Simulation summary

Crystal; Symmetry; Case; Theory; Remark; Result; experiment
AgTmTe2; P-3m1; -; phonons at Γ and the response to a field (PBEsol); -; "static permittivity, as AMSET was given it 27.4; polar phonon's effective energy 16 meV"; -
hexagonal SnTaS2; P6_3/mmc, no. 194; -; r²SCAN+rVV10, from the optical spectrum; -; plasma energy of the free electrons 4.34 eV; -
rhombohedral YLuO3; R3c, no. 161; -; DFT (PBE); -; static dielectric constant 16; -
tetragonal ScCoGeH; P4/nmm, no. 129; -; DFT (PBEsol); -; "phonon-limited resistivity at 300 K along the best direction 25.12 μΩ cm; ratio of the highest to the lowest resistivity by direction 1.41; phonon-limited resistivity at 77 K by Ziman's formula 3.33 μΩ cm; rise of the phonon-limited resistivity with temperature at 300 K 0.41 % per K; Drude lifetime of the electrons at 300 K 12.8 fs; plasma energy in PBEsol 3.71 eV"; -
orthorhombic URuB; Pnma, no. 62; -; r2SCAN meta-GGA; -; "density 13.20 g/cm³; energy above competing phases 191 meV/atom; cohesive energy 6.28 eV/atom; states at Fermi level 0.64 per eV per atom"; -
hexagonal KBa2Ag6; P6/mmm, no. 191; -; r2SCAN meta-GGA; -; formation energy -0.2 eV/atom; -
YMnGa; P4/nmm; -; r2SCAN meta-GGA; -; "density 5.69 g/cm³; energy above competing phases -7 meV/atom; cohesive energy 3.91 eV/atom; states at Fermi level 0.46 per eV per atom"; -
10 µm of 2H-AlN, doped to 6e16 cm⁻³; -; -; Band-to-band tunnelling model with HSE06 gap and PBE momentum matrix elements; -; log10 of the tunnelling current at breakdown -8.83 A/cm²; -
cubic Y4SiAs3; Pm-3m, no. 221; -; r2SCAN meta-GGA; -; "density 5.10 g/cm³; energy above competing phases 103 meV/atom; cohesive energy 5.20 eV/atom; states at Fermi level 0.28 per eV per atom"; -
La2ScAg; Fm-3m; -; DFT (PBE); -; volume 29 Å³/atom; -
orthorhombic Co3MnO4; Cmmm, no. 65; -; r²SCAN+U; -; volume 10 Å³/atom; -
monoclinic NiP2O6; C2/c, no. 15; -; r²SCAN+U; -; density 3.60 g/cm³; -
orthorhombic HgIF; Pmmn, no. 59; -; r²SCAN+D4; -; formation energy -1.0 eV/atom; -
tetragonal CdZnS2; P-4m2, no. 115; (001) plane strained biaxially by -1.2%; RPBE; -; "energy relative to the unstrained cell 1.446 meV/atom; mean in-plane stress, positive in tension -0.780 GPa"; -
TlSn2F7; P312; -; r²SCAN+rVV10; -; "density 4.64 g/cm³; energy above competing phases 272 meV/atom; cohesive energy 3.84 eV/atom"; -
rhombohedral BaSbO3; R-3, no. 148; -; r2SCAN meta-GGA; -; electronic permittivity 5.99; -
BaB2H2; P-3m1; -; LAK; doubtful: it includes the strain energy of another functional's geometry; formation energy 0.1 eV/atom; -
B1 AgCl; -; -; PET-OMat-S+D3(BJ) (machine-learned potential); -; formation energy -0.6 eV/atom; formation enthalpy = -127 kJ/mol (cubic, 293 K)
elpasolite K2NaAlF6; -; start: r²SCAN; G₀W₀@r²SCAN; -; "least direct gap by G0W0 from r2SCAN 12.35 eV; excess of the least direct gap over the band gap by G0W0 from r2SCAN 0.00 eV"; -
CeMg2Si2; P4/mmm; -; r2SCAN meta-GGA; -; "density 3.88 g/cm³; energy above competing phases -12 meV/atom; cohesive energy 3.83 eV/atom; states at Fermi level 0.57 per eV per atom"; -
tetragonal LiAl3P2S2; P-4m2, no. 115; -; r2SCAN meta-GGA; -; magnetic moment 0.0 μB/atom; -
hexagonal Mo4CP3; P6_3/mmc, no. 194; -; r2SCAN meta-GGA; -; volume 14 Å³/atom; -
rock salt CsF; Fm-3m, no. 225; -; r2SCAN meta-GGA; -; magnetic moment 0.0 μB/atom; -
2H-SnS2; P-3m1; -0.5% biaxial strain in the (0001) plane; GW (G₀W₀@PBE); -; theoretical band gap 2.0 eV; unstrained SnS2 (2H polytype, hexagonal layered, P-3m1): band gap = 2.48 eV (single crystal, 0 K, FTIR optical absorption)
tetragonal CeIr2Ge2; P4/nmm, no. 129; -; r2SCAN meta-GGA; the magnetic order is undecided; magnetic moment 0.2 μB/atom; -
tetragonal TaMoCo6; P4/mmm, no. 123; (001) plane strained biaxially by +3%; DFT (PBE); -; theoretical band gap 0.0 eV; -
trigonal TiAl; P-3m1, no. 164; -; DFT (PBEsol); -; elastic Debye temperature 530.7 K; -
tetragonal Ga2AlNAs2; I-4m2, no. 119; -; DFT (PBE); -; formation energy -0.2 eV/atom; -
hexagonal Cu3PS4; P6_3mc, no. 186; -; r²SCAN+rVV10; -; formation energy -0.4 eV/atom; -
orthorhombic Li7Ba2Zn; Imm2, no. 44; -; DFT (PBEsol); -; formation energy 0.0 eV/atom; -
orthorhombic MgV2O4; Imma, no. 74; -; r²SCAN+U; -; "largest atomic moment 1.55 μB; lead of parallel spins over the best other order -10 meV per magnetic atom"; MgV2O4 (tetragonally distorted spinel, I-4m2): ordered moment = 0.47 μB (for V, neutron diffraction)
K2AgAs3Se6; P21/c; -; r²SCAN+rVV10; -; magnetic moment 0.0 μB/atom; -